{"formula": "Y5HfRh6", "sg": "Immm", "xc": "r²SCAN", "plasma energy [eV]": 4.47, "√⟨v_F²⟩ [×10⁵ m/s]": 5.13, "product of electrical resistivity ρ and carrier mean free path λ [×10⁻¹⁶ Ω m²]": 14.1, "minimum plasma energy ħω_p [eV]": 4.37, "maximum Drude plasma frequency [eV]": 4.53, "resistivity scaling figure of merit ρλ for the best axis [×10⁻¹⁶ Ω m²]": 14.0}
{"formula": "KMgBi", "sg": "P4/nmm", "experiment": "band gap = 0.02 eV (single crystal, 5.2 K, scanning tunnelling spectroscopy)", "xc": "DD-r²SCANH with spin-orbit coupling", "calculated VBM–CBM gap [eV]": 0.79}
{"formula": "In4Te2Se3", "sg": "P-3m1", "xc": "rev-vdW-DF2", "ΔH_f [eV per atom]": -0.39}
{"formula": "Pt5AlSn", "sg": "P4/mmm", "xc": "r²SCAN", "orbital-resolved DOS at E_F for Pt 5d (eV⁻¹ per Pt atom)": 0.47, "orbital-resolved DOS at E_F for Al 3p (eV⁻¹ per Al atom)": 0.11, "orbital-resolved DOS at E_F for Sn 5s (eV⁻¹ per Sn atom)": 0.024, "orbital-resolved DOS at E_F for Sn 5p (eV⁻¹ per Sn atom)": 0.25}
{"formula": "MgZn5S3Se3", "sg": "P3m1", "case": "+2.4% biaxial strain in the (0001) plane, other dimensions held", "xc": "r²SCAN", "ε(0)": 9.2}
{"formula": "Gd2ZrO5", "sg": "Cmcm", "xc": "HSE06 with independent particles, at long wavelengths", "long-wavelength birefringence in the independent-particle approximation with HSE06 bands": 0.037, "static refractive index (HSE06, independent-particle approximation)": 1.87}
{"formula": "cubic Y2O3", "sg": "Ia-3", "case": "N on O's site next to Si on Y's site", "xc": "HSE06", "remark": "N_O–Si_Y(+5) has rearranged away from the named sites; N_O–Si_Y(+5) may not be converged", "trap level E_t − E_v (5+/4+) [eV]": 0.60, "trap depth E_c − E_t (5+/4+) [eV]": 5.05}
{"formula": "NbAsS", "sg": "Immm", "xc": "SevenNet-0 (machine-learned potential)", "lowest zone-center optical phonon frequency (negative if imaginary) [cm^-1]": 66.29}
{"formula": "Mg2Ir5GeB2(110)", "sg": "P4/mbm", "case": "outermost layer a half layer of Ge, subsurface MgIr2", "xc": "r²SCAN", "E_vac − E_F [eV]": 4.56}
{"formula": "Na2SrU2O7", "sg": "I4/mmm", "xc": "r²SCAN+U", "E_above_hull [meV atom⁻¹]": 31, "ρ [g/cm^3]": 6.36}
{"formula": "RbGdP2S6", "sg": "P-1", "xc": "HSE06", "calculated VBM–CBM gap [eV]": 3.39}
{"formula": "Sr2MgP2", "sg": "Cmc21", "xc": "r²SCAN and r²SCAN+rVV10", "ε(0)": 13.5}